Simulation summary

## BiTe (P-3m1), compare: elements
LDA results
band gap calculated within the local density approximation: 0.00 eV

## La2O2Te (I4/mmm), +4.5% biaxial strain in the (001) plane
GGA-PBEsol results
lowest q = 0 optical phonon frequency ν_opt (minus sign if imaginary): 58.02 1/cm
lattice thermal conductivity (κxx + κyy + κzz)/3 at 300 K: 3.929 W/m·K
lattice thermal conductivity perpendicular to the c axis at 300 K: 4.829 W/m·K
κph ∥ c at 300 K: 2.130 W/m·K
Tr(κL)/3 at 300 K with zero isotopic mass variance: 3.973 W/m·K

## hcp Hf
GGA-PBEsol results
elastic stiffness coefficient c13: 74.48 GPa
elastic stiffness coefficient c33: 210.3 GPa
elastic stiffness coefficient c44: 52.06 GPa
polycrystalline Poisson's ratio ν (Hill average): 0.288
vL (polycrystal): 3.725 km/s
aggregate shear-wave velocity VS: 2.031 km/s
observed: C13 = 66.1 GPa (hcp, single crystal, 298 K, contains 4.1 mass% Zr), C33 = 196.9 GPa (single crystal, 300 K), C44 = 55.7 GPa (single crystal, 300 K), Poisson's ratio = 0.289 (hcp), longitudinal speed of sound = 3840 m/s (polycrystal), transverse speed of sound = 2000 m/s (hcp)

## Ti3Os (Pm-3n)
r²SCAN results
total magnetic moment per atom: 0.00 μB/atom

## LiBaCoH6 (Cm)
r2SCAN, of the electrons alone, at long wavelengths results
index of refraction: 1.892
birefringence Δn: 0.071

## MoO3 (I4mm)
r2SCAN+D4 results
electron density-of-states effective mass: 1.29 m0
closest approach in energy of the next band to the lowest conduction band in the vicinity of the CBM: 3.73 eV
electron effective mass in the lightest direction: 0.18 m0
splitting between the lowest and next conduction bands at the conduction band minimum: 4.02 eV
hole density-of-states effective mass: 4.46 m0
smallest energy separation to the next band among states near the valence band maximum: 1.32 eV

## CdP2O6 (P-31m, trigonal)
GGA-PBEsol results
lowest q = 0 optical phonon frequency ν_opt (minus sign if imaginary): 143.9 1/cm
lattice thermal conductivity (κxx + κyy + κzz)/3 at 300 K: 17.55 W/m·K
lattice thermal conductivity perpendicular to the c axis at 300 K: 22.73 W/m·K
κph ∥ c at 300 K: 7.188 W/m·K
Tr(κL)/3 at 300 K with zero isotopic mass variance: 17.86 W/m·K

## CuHS (P2_12_12_1, orthorhombic)
HSEsol results
computed bandgap: 2.89 eV

## Al2MnTc (Fm-3m, cubic)
r²SCAN results
elastic shear modulus: 89 GPa
Young's modulus E: 225 GPa

## Ru2BP (Pmn2_1, orthorhombic)
r²SCAN results
theoretical density: 8.66 g/cm^3
formation energy ΔEcp relative to the most competing phases: 213 meV per atom
atomization energy per atom: 5.82 eV atom⁻¹
N(EF): 0.67 per eV per atom

## Mo2TiCN2 (P-6m2, hexagonal)
SevenNet-0 (machine-learned potential) results
elastic stiffness coefficient c44: 79.48 GPa
polycrystalline Poisson's ratio ν (Hill average): 0.355
vL (polycrystal): 7.676 km/s
aggregate shear-wave velocity VS: 3.635 km/s
θD from the mean sound velocity: 558.8 K

## BaReH9 (P63/mmc)
r²SCAN results
average volume per atom: 10.3 Å³ per atom

## Mo2WTa2(010) surface (Fmmm, orthorhombic), film thickness 4.6 Å
r²SCAN results
work function: 4.63 eV

## TcMgLiSi (P4/nmm, tetragonal)
r²SCAN results
average volume per atom: 14.3 Å³ per atom

## PtRe (Pmma, orthorhombic)
GGA-PBEsol results
theoretical density: 21.68 g/cm^3
nearest-neighbor distance averaged over all atoms: 2.687 Å
a: 4.430 Å
lattice constant b: 2.725 Å
lattice parameter c: 4.839 Å
Re-site bond length averaged over the 12 nearest neighbours: 2.741 Å

## zinc-blende BeSe (F-43m, cubic)
PBE0@PBE results
computed bandgap: 4.11 eV
observed: band gap = 4.2 eV